Crystal	Symmetry	Case	Functional	Average volume per atom [Å³/atom]	measured
CsAc2CuTeSe3	Cmcm	-	r2SCAN	34.7	-
Sm-Bi compound SmBi$_3$	Pm-3m, cubic	-	r2SCAN+rVV10	30.0	-
SrIrSi$_2$As	I4mm, tetragonal	-	r2SCAN	19.0	-
SrZrF6	P21/m	-	r2SCAN	13.1	-
palladium platinum iodide PdPt$_2$I$_6$	P-1, triclinic	-	r2SCAN+rVV10	32.7	-
CsCl-type LiAg	-	-	LAK	17.7	volume = 15.90 Å³/atom (diffraction)
cadmium silicide CdSi$_2$	P-3m1, trigonal	-	PBEsol	19.2	-
zirconium niobium carbide Zr$_3$Nb$_{11}$C$_4$	P4mm, tetragonal	-	r2SCAN	15.8	-
Ca-Ni-Al compound CaNi$_2$Al$_2$	I4/mmm, tetragonal	-	PBEsol	16.3	-
thallium iron fluoride Tl$_3$FeF$_6$	P2$_1$/c, monoclinic	-	r2SCAN+rVV10	17.8	-
NaBaPO4	I-4	-	PBE	16.1	-
Rb2MgCrF6	P4/mmm	-	r2SCAN+U	14.2	-
cerium copper germanide CeCuGe	P6$_3$/mmc, hexagonal	-	PBE	20.7	volume = 21.15 Å³/atom (diffraction)
GaBP2	R3m	-	PET-MAD-S 1.6+D3(BJ) (machine-learned potential)	15.5	-
NaRhSe2	P-3m1	-	r2SCAN	20.4	-
vanadium tantalum silicide VTaSi$_2$	P-6m2, hexagonal	-	MACE-MPA-0 (machine-learned potential)	19.9	-
LaAsSe	Pnma	-	PBE	25.8	-
Tl3BiBr6	P21/c	-	PBE	39.2	-
Ba2Bi2O5	P21/c	-	r2SCAN	18.9	-
strontium bismuth oxide SrBi$_2$O$_6$	P-31m, trigonal	-	PBE	16.6	volume = 15.77 Å³/atom (diffraction)
Ca2GaAlSi2	P-6m2	-	r2SCAN+rVV10	21.7	-
Cu2Al3	P-3m1	-	EAM (force field)	13.7	-
stishovite (silicon(IV) oxide)	-	uniaxial [110] strain of -3.6%	non-SCC DFTB (tight binding)	7.3	unstrained SiO2 (P42/mnm): volume = 7.75 Å³/atom (diffraction)
PbCuBS$_3$	C2/m, monoclinic	-	r2SCAN	22.4	-
yttrium palladium boride YPd$_4$B	P6/mmm, hexagonal	-	PET-OMat-S (machine-learned potential)	16.2	-
lithium beryllium aluminum oxide LiBe$_2$AlO$_4$	I-4, tetragonal	-	r2SCAN	8.2	-
AlPO$_4$ (aluminium orthophosphate)	Cc, monoclinic	-	r2SCAN	15.6	AlPO4 (P3121): volume = 12.89 Å³/atom (diffraction)
Fe (elemental iron)	Fm-3m, cubic	-	EAM (force field)	11.9	Fe (Im-3m): volume = 11.76 Å³/atom (298 K, diffraction)
Ba$_2$Pb(BO$_3$)$_2$	C2/m, monoclinic	-	r2SCAN	14.9	-
LiCH$_3$	I-43m, cubic	-	r2SCAN	8.8	-
KRu2Ge2	I4/mmm	-	r2SCAN	20.2	-
YScO$_3$ (yttrium orthoscandate)	C2/m, monoclinic	-	r2SCAN	14.7	-